r2SCAN meta-GGA run on hexagonal Sc2GeTe (P6_3/mmc) finished: wavelength (dip in reflectance) = 530 nm, reflectance (dip in reflectance) = 37 %
HSE06 hybrid DFT run on orthorhombic CuAlSnSe4 (copper aluminum tin selenide) (Imma) finished: theoretical band gap = 0.75 eV [measured: CuAlSnSe4 (tetragonal): band gap 1.9 eV]
r2SCAN+rVV10 run on monoclinic Cu3(TeO3)2F2 (C2/m) finished: density = 5.16 g/cm³
r2SCAN meta-GGA run on tetragonal ScTaSi2O8 (I-4m2) finished: rms displacement along one axis at 298 K (Sc) = 0.057 Å, rms displacement along one axis at 298 K (Ta) = 0.047 Å, rms displacement along one axis at 298 K (Si) = 0.053 Å, rms displacement along one axis at 298 K (O) = 0.072 Å
r2SCAN+rVV10 run on monoclinic Zn2Sn2As3P (C2), at a temperature of 600 K finished: lattice thermal conductivity = 8.3 W/(m K), isotopically pure lattice thermal conductivity = 8.4 W/(m K), lattice thermal conductivity in 100 nm grains = 3.8 W/(m K), lattice thermal diffusivity = 5.0 mm²/s, isochoric heat capacity = 1.68 MJ/(m³ K), heat capacity weighted anharmonic linewidth percent of frequency = 2.5
r2SCAN+rVV10 and r2SCAN run on monoclinic BaAg2GeSe2S2 (C2) finished: elastic constant (C11) = 55.7 GPa, elastic constant (C12) = 37.1 GPa, elastic constant (C13) = 23.3 GPa, elastic constant (C22) = 102 GPa, elastic constant (C23) = 42.5 GPa, elastic constant (C33) = 58.1 GPa
r2SCAN meta-GGA run on MgPd2Ga8 (C2/m) finished: states at the Fermi level = 0.33 per eV per atom
r2SCAN + SOC run on NaSbS2 (C2/m) finished: r2SCAN gap with the coupling = 0.59 eV [measured: NaSbS2 (C2/c): optical gap 1.73 eV (at room temperature, by diffuse reflectance, on a powder)]
r2SCAN meta-GGA run on Ta14WMo (P4/mmm) finished: states at Fermi level with spin-orbit coupling = 1.16 per eV per atom
r2SCAN meta-GGA run on zinc-blende InN finished: nearest neighbours (In–N) = 2.16 Å
HSE03 run on tetragonal CoNbGe2 (cobalt niobium germanide) (P4/nmm), (100) slab, 12.9-Å-thick slab (remark: doubtful: it includes the strain energy of another functional's geometry) finished: surface energy = 2.01 J/m2
HSE06 hybrid DFT run on Ag-Sn compound Ag3Sn, (100)-oriented film, ~9 Å thick ({11-20} of the parent hexagonal lattice) finished: work function = 4.20 eV
r2SCAN meta-GGA run on rhombohedral Li3CuF6 (lithium copper fluoride) (R3), at the lattice parameters of Li3AgF6 finished: mean distance to the nearest neighbour = 1.937 Å, mean distance from the Cu site to its 6 nearest neighbours = 1.914 Å
DFT (PBEsol) run on tetragonal Pd-Au-Ga compound PdAuGa2 (P4/mmm) finished: theoretical band gap = 0.00 eV
DFT (PBEsol) run on orthorhombic KAg2Cl3 (potassium silver chloride) (Immm) finished: volume = 24.7 Å³/atom
r2SCAN + SOC run on tetragonal HfZr2Pd4Sb4 (hafnium zirconium palladium antimonide) (I-42m) (remark: The undoped crystal's own electrons and holes change the coefficient by 10 μV/K or more up to 10¹⁸ per cm³ at 600 K and up to 10¹⁹ at 900 K, and the second set's often at heavier doping and lower temperature too. Those values hang on the gap, and on giving electrons and holes the same relaxation time. HSE06 gives these bands a gap of 0.77 eV) finished: undoped Seebeck coefficient (a, 600 K) = 7 μV/K, undoped Seebeck coefficient (a, 900 K) = 6 μV/K, undoped Seebeck coefficient (c, 600 K) = -200 μV/K, undoped Seebeck coefficient (c, 900 K) = -182 μV/K
r2SCAN+rVV10 run on orthorhombic Sr-Bi compound SrBi5 (Cmmm) finished: resistivity times mean free path along worst axis = 17.7 ×10⁻¹⁶ Ω m²
r2SCAN meta-GGA run on tetragonal Ag-Cu-Sn compound Ag2CuSn (P4/mmm) finished: formation energy = 0.11 eV/atom
PBEsol + SOC run on tetragonal ThRh2B2C (I4/mmm) finished: electron phonon coupling lambda = 0.24, three lowest branches share of lambda = 30 %, superconducting temperature = 0.00 K, superconducting temperature anisotropic = 0.00 K, Sommerfeld coefficient with phonon enhancement = 3.4 mJ/(K² mol of formula units), states of both spins at Fermi level = 0.19 per eV per atom
Boltzmann equation in r2SCAN+U, with Be's mass set to 24.3 run on BeCoCr4O8 (F-43m), temperature: 300, mass of: Be, mass: 24.3 (remark: without scattering by spins) finished: lattice thermal conductivity along b at 300 K by the Boltzmann equation in r2SCAN+U, with one element's mass changed = 15.62 W/(m K), lattice thermal conductivity along c at 300 K by the Boltzmann equation in r2SCAN+U, with one element's mass changed = 15.62 W/(m K)
r2SCAN meta-GGA run on rhombohedral Ra2PbThO6 (radium lead thorium oxide) (R-3) finished: electrons per atom (filled shells, Th 5f) = 0.8, band centre from the valence band top (filled shells, Th 5f) = -1.42 eV, electrons per atom (filled shells, O 2p) = 5.0, band centre from the valence band top (filled shells, O 2p) = -1.57 eV
r2SCAN + SOC run on Y(CN2)F (Cmcm) finished: r2SCAN gap with the coupling = 3.29 eV
HSE06 hybrid DFT run on CaVCrO4 (P2_1/c), random solid solution finished: theoretical band gap = 2.93 eV
DFT (PBEsol) run on 1T-PdSe2 (P-3m1), at 15 GPa finished: density of states within about 0.2 eV of the Fermi level = 0.406 states/eV per atom, mean Fermi velocity = 6.484 10⁵ m/s
r2SCAN meta-GGA run on amorphous SiO2/largely crystalline HfO2 with an oxide layer of 50% In and 50% Li, at 3.6×10¹⁴ cations/cm² (remark: a learned potential made the glass; this method failed its lab check) finished: threshold shift = -0.477 V, added thickness = 0.856 Å, energy per cation from its crystalline oxide = -0.112 eV
r2SCAN meta-GGA run on tetragonal Ca-Cu-Al compound Ca2Cu7Al (P-4m2) finished: absorption of a small sphere in water (400 to 700 nm) = 28 μm²/μm³, absorption of a small sphere in water (700 to 1350 nm) = 2.7 μm²/μm³
r2SCAN+U, at the ground state's structure run on cubic NaSr4B3N6 (Im-3m) finished: estimated depth of Ce³⁺'s 5d level below the conduction band = -0.03 eV
r2SCAN+rVV10 run on orthorhombic (HBr)2(HI) (Cmc2_1) finished: energy above hull = 10 meV/atom, cohesive energy = 2.07 eV/atom, density = 3.34 g/cm³, formation energy with spin-orbit coupling = -0.161 eV/atom
r2SCAN meta-GGA run on orthorhombic Zr-Co-Ga compound ZrCo6Ga6 (Immm) finished: volume = 13.3 Å³/atom
GW (G0W0@HSE06) run on orthorhombic ordered InSb0.75P0.25 (Pmm2) finished: theoretical band gap = 0.28 eV
r2SCAN meta-GGA run on monoclinic YCuS2 (yttrium copper sulfide) (P2_1/c) finished: field gradient Vzz (Y) = -4.96 ×10²¹ V/m², field gradient's asymmetry (Y) = 0.46, field gradient Vzz (Cu) = 1.22 ×10²¹ V/m², field gradient's asymmetry (Cu) = 0.75, quadrupole coupling size (Cu) = 6.48 MHz, highest NQR line (Cu) = 3.53 MHz
r2SCAN+rVV10 run on orthorhombic Sr4PS2 (Cmcm) finished: elastic constant (C11) = 92.9 GPa, elastic constant (C12) = 28.3 GPa, elastic constant (C13) = 21.0 GPa, elastic constant (C22) = 70.2 GPa, elastic constant (C23) = 27.2 GPa, elastic constant (C33) = 74.0 GPa